MgZnO2 (P4/mmm), -3% uniaxial strain along [110]
functional: HSE06
calculated min. direct gap: 4.590 eV
observed: MgZnO2 (alloy, P63mc): band gap = 4.5 eV (film)

Nb3Zn3N (Fd-3m, cubic), Nb_Zn + Zn_Nb antisite pair, charge: 0
functional: r2SCAN
formation energy of a close antisite pair: 3.02 eV

Tl2HgMnCl6 (C2/m, monoclinic)
functional: r²SCAN+U+rVV10
hull distance: 31 meV/atom
D_calc: 5.57 g/cm^3
formation enthalpy with spin-orbit coupling: -1.144 eV atom⁻¹

LaRuC2 (Amm2, orthorhombic)
functional: r2SCAN
V/N: 15.2 A^3/atom

VSbO5 (C2/c)
functional: r2SCAN
magnetic moment: 0.00 μB/atom

AcCr3(BO3)4 (R32, rhombohedral)
functional: r²SCAN+U
μ_0M_s: 0.17 T

NaRuF6 (R-3, rhombohedral)
functional: LDA
maximum local spin moment: 2.058 Bohr magnetons

Ba2LaMg (P4mm)
functional: r2SCAN
intensity reflection coefficient at 450 nm: 53 %
intensity reflection coefficient at 550 nm: 56 %
intensity reflection coefficient at 633 nm: 56 %
intensity reflection coefficient at 650 nm: 57 %